At the r²SCAN+D4 level, a neutral Fr vacancy in Fr2AgInCl6 in Fm-3m (40-atom cell) shows a maximum atom-resolved spin moment of 0.107 Bohr magnetons.
At the r²SCAN with HSE06 band edges level, the strontium vacancy in SrLaInO4 (strontium lanthanum indium oxide) in Pca21 shows a charge-state transition level (-2/-1) referenced to the VBM of 1.27 eV and a charge-state transition level (-2/-1) under the CBM of 3.04 eV.
According to r²SCAN+rVV10, PtTi2Se6 (platinum titanium selenide) in C2/m has a N(EF) with SOC of 0.07 per eV per atom.
According to r2SCAN, Cd7P10 (cadmium phosphide) in Fdd2 has an energy above the ground-state hull of 21 meV/atom, a crystal binding energy relative to isolated atoms of 2.60 eV/atom and a crystallographic density Dx of 4.90 g/cm^3.
According to r2SCAN, 2H-tantalum disulfide in P63/mmc has a smallest eigenvalue of the plasma frequency tensor of 1.27 eV, a median-to-maximum ratio of the plasma frequencies along the three principal axes of 1, a solar absorptivity of a planar surface of 69 %, a daylight transmittance at a film thickness of 10 nm of 72 %, a plasmonic quality factor −ε1/ε2 at 633 nm of 0.00 and a 633 nm reflectivity of 22 %.
According to r2SCAN, a (10-10) slab of BaCaCr2O8 (barium calcium chromium oxide) in P-3m1 (O (out of CrO2) termination above CrO (out of CrO2) and 2 O) has a Δz of surface O (positive away from the slab center) of -0.18 Å.
According to HSE06 + SOC, the interface of In0.1875Al0.625Ga0.1875As with Al0.625Ga0.375As, coherently strained to (001)-oriented GaAs has a conduction band offset Ec(Al0.625Ga0.375As) − Ec(In0.1875Al0.625Ga0.1875As) of 0.057 eV, a valence band offset Ev(In0.1875Al0.625Ga0.1875As) − Ev(Al0.625Ga0.375As) of 0.066 eV, a theoretical bandgap of In0.1875Al0.625Ga0.1875As of 1.831 eV and a theoretical bandgap of Al0.625Ga0.375As of 1.955 eV.
At the r2SCAN level, NH4NbO(C2O4)2·4H2O in P21/m shows a r2SCAN band gap without spin-orbit coupling of 3.89 eV.
At the PET-MAD, harmonic, on a structure that the potential relaxed and DFT didn't level, sylvanite AgAuTe4 (remark: without LO-TO splitting) shows a highest phonon wavenumber at q = 0 (without LO–TO splitting) of 163 1/cm. Experiment gives it a highest zone-centre phonon of 158 cm⁻¹ (300 K, polarized Raman).
At the r2SCAN level, the Zr-Pd-Ga compound ZrPd5Ga2 in I4/mmm shows a dNN(Pd–Ga) of 2.60 Å, a dNN(Pd–Pd) of 2.85 Å and a dNN(Zr–Pd) of 2.85 Å.
At the r2SCAN level, Ba3Bi2O7 (barium bismuth oxide) in I4/mmm shows a L* of 35, an a* value of -6, a CIELAB b* of -16 and a C* (CIELAB color) of 17.
At the r²SCAN and r²SCAN+rVV10 level, the Na-Ba-Bi compound NaBaBi in P-62m shows a static dielectric constant κ of 16.9.
According to r2SCAN, ZrPt7Si2 (zirconium platinum silicide) in I4/mmm has a worst-axis resistivity scaling figure of merit ρ0 × λ of 23.8 ×10⁻¹⁶ Ω m².
According to r2SCAN, ZrTiNi in P4/nmm has a Zr 4d partial density of states at the Fermi level per eV per Zr atom of 0.56, a Ti 3d partial density of states at the Fermi level per eV per Ti atom of 0.53 and a Ni 3d partial density of states at the Fermi level per eV per Ni atom of 0.28.
According to r2SCAN, the Mg-Ni-Pd compound MgNiPd2 in P4/mmm has a largest atom-resolved magnetic moment of 0.85 Bohr magnetons, a saturation magnetic polarisation Js of 0.00 T, a modulus of the electron spin polarization P(EF) of 0.00 % and an E(lowest non-FM order) − E(FM) of -27 meV per magnetic atom.
At the r²SCAN + SOC level, free holes in wurtzite-stannite Ag2HgSnS4 (remark: The undoped crystal's own electrons and holes change the coefficient by 10 μV/K or more up to 10¹⁹ per cm³ at 600 K and up to 10¹⁹ at 900 K, and the second set's often at heavier doping and lower temperature too. Those values, of which some even have their sign reversed, hang on the gap, and on giving electrons and holes the same relaxation time. r2SCAN usually makes a gap too narrow. HSE06 gives these bands a gap of 1.04 eV) shows a S (600 K, doping 1e+18 cm⁻³) of 44 uV/K, a S (600 K, doping 1e+19 cm⁻³) of 401 uV/K, a S (600 K, doping 1e+20 cm⁻³) of 236 uV/K and a S (600 K, doping 1e+21 cm⁻³) of 120 uV/K.
At the r²SCAN with HSE06's shift level, HfO2–SiO2–Al2O3 glass (77.1 mol% HfO2, 18.8 mol% SiO2, 4.2 mol% Al2O3) (remark: a learned potential made the glass) shows a theoretical Tauc band gap of 5.853 eV and a RI at 633 nm of 1.930.
According to r2SCAN, MgPd3O6 in Cmmm (at 600 K) has a lattice thermal conductivity along the a axis of 12 W/(m·K), a b-axis lattice thermal conductivity of 9.1 W/(m·K) and a c-axis lattice thermal conductivity of 14 W/(m·K).
According to r²SCAN + SOC, SrCd2As2 (strontium cadmium arsenide) in P-3m1 (remark: The undoped crystal's own electrons and holes change the coefficient by 10 μV/K or more up to 10¹⁸ per cm³ at 900 K, and the second set's often at heavier doping and lower temperature too. Those values hang on the gap, and on giving electrons and holes the same relaxation time. r2SCAN usually makes a gap too narrow. HSE06 gives these bands a gap of 0.84 eV) has an intrinsic Saa(600 K) of -452 uV/K, an intrinsic Saa(900 K) of -333 uV/K, an undoped thermopower at 600 K with ∇T along c of 94 uV/K and an undoped thermopower at 900 K with ∇T along c of 228 uV/K.
At the r²SCAN+U level, Zn2FeAlTi2(PO4)6 in R3 shows a rigidity modulus of 62 GPa and a modulus of elasticity of 163 GPa.
According to the study of doping limits (r²SCAN+rVV10, against HSE06's band edges), wurtzite-stannite Ag2HgSnSe4 has a CBM energy minus n-type Fermi-level pinning energy of -0.22 eV, a Fermi-level limit for hole doping, measured upward from the top of the valence band of 0.17 eV and a minimum of the electron and hole doping limits of -0.22 eV.
At the PBEsol level, Ba2TiPbO6 in Amm2 shows a min. optical phonon freq. at Γ (imag. as negative) of 76.41 1/cm.
At the LDA level, Si2GeSn in Fmm2 (+1.5% uniaxial strain along [001], other dimensions held) shows a strain-induced change in total energy of 2.024 meV/atom and an applied uniaxial stress (σ > 0 for tension) of 1.704 GPa.
According to r²SCAN+rVV10, Cd2Zn2TeSe3 in C2 has a crystallographic density Dx of 5.61 g/cm^3, a decomposition energy ΔEd (compound minus competing phases) of 25 meV/atom and a crystal binding energy relative to isolated atoms of 2.77 eV/atom.